Calculated properties

Compound, Space group, System, Theory, Remark, Result, experimental value
ReO3-type scandium fluoride, -, -, rVV10, -, modulus of elasticity in shear (isotropic) 41.5 GPa; aggregate Young's modulus 108 GPa; ν_iso 0.305; C11 242 GPa; C12 17.6 GPa; C13 17.6 GPa, -
Cm2SiAt2, P-3m1, -, r2SCAN+rVV10, -, formation energy per atom -1.03 eV per atom, -
amorphous La2Hf2O7, -, S on O's site, HSE06 hybrid DFT, this method failed its lab check; a learned potential made the glass, site-to-site spread (1σ) of the (+2/+1) transition level above the valence band maximum 0.42 eV; site-to-site spread (1σ) of the (+1/0) transition level above the valence band maximum 0.42 eV; site-to-site spread (1σ) of the (0/-1) transition level above the valence band maximum 0.28 eV; site-to-site spread (1σ) of the (+2/0) transition level above the valence band maximum 0.37 eV, -
Cs3 F7 Ni1, "P4/mbm, #127", -, r2SCAN+U, -, cell volume per atom 19.3 Å3/atom, volume 19.42 Å³/atom (diffraction)
Ba3 La1 O9 Ta2, "P-3m1, #164", -, r2SCAN meta-GGA, -, PDOS(EF) of barium 5d orbitals per eV per atom of Ba 0.16; PDOS(EF) of lanthanum 5d orbitals per eV per atom of La 0.50; PDOS(EF) of lanthanum 4f orbitals per eV per atom of La 0.049; PDOS(EF) of tantalum 5d orbitals per eV per atom of Ta 1.23; PDOS(EF) of oxygen 2p orbitals per eV per atom of O 0.030, -
As4 Ge1 Mg2 Si1, "I-4, #82", -, r2SCAN+rVV10, -, hole effective mass (harmonic mean over directions) 0.248 m0; mixing energy relative to MgSiAs2 and MgGeAs2 in the I-42d structure -0.459 meV atom⁻¹, -
aluminum nitride, -, "migration of the zinc interstitial, wurtzite, doubly positive", r2SCAN meta-GGA, this method missed its lab check, migration barrier in the (0 0 1) plane 0.79 eV, -
zirconium titanate, "I4_1md, #109", -, r2SCAN meta-GGA, -, ab-plane effective electron mass 2.0 m0; electron mass parallel to the c-axis 2.6 m0, -
CdSe (110) [F-43m]/AgAlO2 (10-10) [P6_3/mmc] junction, -, -, r2SCAN+rVV10, -, W_sep 0.62 J m-2; smallest cross-interface atomic separation 2.16 Å; interface dipole potential 0.45 eV, -
AlH2P3O10·2H2O, "P2/c, #13", -, r2SCAN+rVV10 shifted to the HSE06 gap, -, lowest photon energy with direct absorption coefficient α_dir ≥ 1 μm⁻¹ 8.29 eV; calculated energy difference ΔE (absorption onset minus band gap) 0.51 eV; lowest photon energy with direct absorption coefficient α_dir ≥ 10 μm⁻¹ 9.68 eV; 589 nm absorption coefficient due to k-conserving transitions 0.00 per μm; ideal solar conversion efficiency of a 0.5 micron thick PV cell without phonon-assisted absorption 0.0 %, -
P63/mmc Co(0001) on P63/mmc Al5C3N(0001), -, -, r2SCAN+rVV10 with HSE06 band edges, this method failed a lab check: a barrier's change between two metals on one substrate, n-SBH 0.653 eV; p-SBH 1.65 eV, -
Co1 Rh2 Te4, "C2/m, #12", -, r2SCAN meta-GGA, -, DOS at EF with SOC 0.26 per eV per atom, -
Ba2YNpS6, P21/c, -, r2SCAN+rVV10, -, effective mass of holes in a direction inclined at 4° to [10−1] 5.7 m0; mh at 23° to the (100) plane normal 9.1 m0, -
amorphous Be0.7Y0.3O1.15 on GaN, -, -, r2SCAN with hybrid band edges, a learned potential made the glass, valence band offset Ev(GaN) − Ev(Be0.7Y0.3O1.15) 1.557 eV, -
HfZrN2, R-3m, "wavelength: 633, thickness: 10", "r2SCAN, from the optical spectrum", -, plasma frequency of the Drude term 3.12 eV, -
HgZnTe2, Pmn21, electrons, HSE06+SOC, -, peak thermoelectric power factor per relaxation time at 300 K 0.95 ×10¹⁰ W/(m K² s); peak thermoelectric power factor per relaxation time at 600 K 2.6 ×10¹⁰ W/(m K² s); peak thermoelectric power factor per relaxation time at 900 K 4.8 ×10¹⁰ W/(m K² s), -
Cl6 Co1 Cs2 K1, "Immm, #71", -, r2SCAN+U+rVV10, -, E_hull 44 meV atom⁻¹; crystallographic density Dx 3.23 g/cm³, -
Cr1 Mg6 Ni1 O8, "P4/mmm, #123", "neutral point defect V_O (next to 4 Mg and 2 Ni), 32-atom supercell", PBEsol+DMFT, -, largest screened d-shell local moment in the paramagnetic phase 2.943 Bohr magnetons; largest instantaneous d-shell magnetic moment 3.041 Bohr magnetons, -
Sc3HfSi8, Pmm2, -, r2SCAN meta-GGA, -, average imaginary part of the interband relative permittivity (800–2500 nm) 29, -
Au4 Ba3 Sn4, "Immm, #71", -, r2SCAN meta-GGA, -, interband imaginary permittivity ε″ at 0.5 eV 45; interband imaginary permittivity ε″ at 0.75 eV 45; interband imaginary permittivity ε″ at 1 eV 31; interband imaginary permittivity ε″ at 1.25 eV 25; interband imaginary permittivity ε″ at 1.5 eV 21; interband imaginary permittivity ε″ at 2 eV 12, -
CuAl3As2Se2, P-4m2, Se vacancy, HSE06 hybrid DFT, -, trap level Et − Ev (0/2+) 0.53 eV; trap depth Ec − Et (0/2+) 1.50 eV; trap level Et − Ev (-/0) 0.86 eV; trap depth Ec − Et (-/0) 1.17 eV; trap level Et − Ev (2-/-) 1.55 eV; trap depth Ec − Et (2-/-) 0.48 eV, -
PbFe(TeO3)2, C2/c, -, r2SCAN+U+rVV10, -, effective mass of holes in the [10−1] direction 5.7 m0; effective mass of holes in a direction inclined at 24° to [101] 28 m0; mh* along b 45 m0, -
CsAlTe2, Immm, at 4 GPa, HSE06 hybrid DFT, -, calculated minimum direct energy gap 2.487 eV, -
Bi2 Mn1 O6 Pd1, "R3, #146", -, r2SCAN+U, -, ratio of bulk to shear moduli (K/G) 2.42; longitudinal acoustic velocity 4.42 km s⁻¹; shear-wave speed cs 2.28 km s⁻¹; average elastic wave velocity vm 2.56 km s⁻¹; Debye temp. 324 K; minimal lattice thermal conductivity (k_min) 0.91 W/m·K, -
Re (0001)/Mo2N (101), -, -, r2SCAN+rVV10, -, W_sep 4.38 J m-2; work of adhesion Wad (at most 2γ_metal) 4.38 J m-2; contact angle θ 68.4 °; interfacial distance 1.03 Å, -
Au4 Cu1 Ga1, "Cmmm, #65", -, HSE06 hybrid DFT, doubtful: it relaxed to a cell whose proportions differ from the given one's by over 8%, electronic DOS in a window of about ±0.2 eV centered on the Fermi energy 0.235 states/eV per atom, -
Bi1 Cu1 O2, "P2_1/m, #11", point defect O_i, HSE06 hybrid DFT, further charges may be stable, trap level Et − Ev (-/0) 0.80 eV; trap depth Ec − Et (-/0) 1.03 eV; trap level Et − Ev (2-/-) 1.40 eV; trap depth Ec − Et (2-/-) 0.43 eV, -
Zr2At3Br3, P-62m, -, r2SCAN+SOC, -, spin splitting ΔEVB 0.00 meV; spin-orbit-induced spin splitting in the conduction band 1 meV; conduction-band spin-splitting coefficient α 0.07 eV Å, -
Ag2 Sr1 Te2, "I4/mmm, #139", -, r2SCAN meta-GGA, -, electron band mass 0.24 m0, -
fcc gold, -, -, MS2, -, modulus of elasticity in shear (isotropic) 25.4 GPa; aggregate Young's modulus 72.6 GPa; ν_iso 0.432; C11 196 GPa; C12 168 GPa; C13 168 GPa, "shear modulus 27.6 GPa (fcc, 293 K), Young's modulus 77 GPa (298 K, commercially pure), Poisson's ratio 0.42 (hard drawn), C11 190 GPa, C12 163.1 GPa (single crystal, 300 K, adiabatic)"
"VSi2 on Si(110), with segregated Pd", -, -, r2SCAN with HSE06 band edges, this method failed its lab check, n-SBH 0.49 eV; p-SBH 0.63 eV, -
Cu5 Sc3 Se7, "P3, #143", "temperature: 300, bands: hse06, carriers: electrons, doping: 19", r2SCAN's bands fitted to HSE06's (with spin-orbit coupling), -, bandgap of the input band structure (HSE06 with SOC) 1.39 eV, -